Simulation summary

Task: estimate the PBEsol on HSE06 bands+SOC result for BGaP2 in P3m1 (+1% isotropic strain within the (0001) plane).
Answer: isotropic average of the electron mobility at room temperature 359.6 cm²/Vs, mean electron mobility in the plane of strain at room temperature 369.3 cm²/Vs, electron mobility μ_e normal to the strain plane at room temperature 340.2 cm²/Vs, μ_p at room temperature (isotropic average) 571.9 cm²/Vs, in-plane averaged hole mobility μ_h (strained plane, T = 300 K) 669.7 cm²/Vs and hole mobility perpendicular to the strained plane at room temperature 376.4 cm²/Vs

Q: What does PBEsol on HSE06 bands+SOC give for diamond-cubic germanium in Fd-3m?
A: The isotropic average of the electron mobility at room temperature is 3287 cm²/Vs and the μ_p at room temperature (isotropic average) is 1828 cm²/Vs.
In the lab, it shows an electron mobility of 3900 cm²/(V s) (low field) and a hole mobility of 1900 cm²/(V s) (295 K).

Task: estimate the PBEsol on HSE06 bands+SOC result for cubic boron phosphide.
Answer: isotropic average of the electron mobility at room temperature 1389 cm²/Vs, mean electron mobility in the plane of strain at room temperature 1389 cm²/Vs, electron mobility μ_e normal to the strain plane at room temperature 1389 cm²/Vs, μ_p at room temperature (isotropic average) 1010 cm²/Vs, in-plane averaged hole mobility μ_h (strained plane, T = 300 K) 1010 cm²/Vs and hole mobility perpendicular to the strained plane at room temperature 1010 cm²/Vs
Measurements on BP (F-43m) find an electron mobility of 40 cm²/(V s) (zincblende, 300 K, approximate) and a hole mobility of 70 cm²/(V s) (sphalerite, 300 K, low-temperature form).

Task: estimate the PBEsol on HSE06 bands+SOC result for Al2InN3 in P3m1 (+1.5% isotropic strain within the (0001) plane).
Answer: isotropic average of the electron mobility at room temperature 911.9 cm²/Vs, mean electron mobility in the plane of strain at room temperature 884.0 cm²/Vs, electron mobility μ_e normal to the strain plane at room temperature 967.7 cm²/Vs, μ_p at room temperature (isotropic average) 28.10 cm²/Vs, in-plane averaged hole mobility μ_h (strained plane, T = 300 K) 41.66 cm²/Vs and hole mobility perpendicular to the strained plane at room temperature 0.969 cm²/Vs

Q: What does PBEsol on HSE06 bands+SOC give for ordered Mg0.75Zn0.25O in Pm-3m (-2% isotropic strain within the (001) plane)?
A: The isotropic average of the electron mobility at room temperature is 271.9 cm²/Vs, the mean electron mobility in the plane of strain at room temperature is 281.9 cm²/Vs and the electron mobility μ_e normal to the strain plane at room temperature is 251.8 cm²/Vs.

Q: What does PBEsol on HSE06 bands+SOC give for ordered Ga0.5Al0.5P in P3m1?
A: The isotropic average of the electron mobility at room temperature is 405.4 cm²/Vs, the electron mobility in the ab plane at room temperature is 394.9 cm²/Vs, the c-axis component of the electron mobility tensor at room temperature is 426.3 cm²/Vs, the μ_p at room temperature (isotropic average) is 167.1 cm²/Vs and the c-axis hole mobility at room temperature is 116.7 cm²/Vs.

Task: estimate the PBEsol on HSE06 bands+SOC result for ordered Si0.5Ge0.5O2 in Cmmm.
Answer: isotropic average of the electron mobility at room temperature 325.9 cm²/Vs

Q: What does PBEsol on HSE06 bands+SOC give for wurtzite aluminum nitride in P63mc?
A: The isotropic average of the electron mobility at room temperature is 807.0 cm²/Vs, the electron mobility in the ab plane at room temperature is 935.0 cm²/Vs, the c-axis component of the electron mobility tensor at room temperature is 551.1 cm²/Vs, the mean electron mobility in the plane of strain at room temperature is 935.0 cm²/Vs, the electron mobility μ_e normal to the strain plane at room temperature is 551.1 cm²/Vs and the μ_p at room temperature (isotropic average) is 68.83 cm²/Vs.
Experiment gives it an electron mobility of 426 cm²/(V s), an electron mobility of 425 cm²/(V s) and a hole mobility of 14 cm²/(V s) (wurtzite, highest value).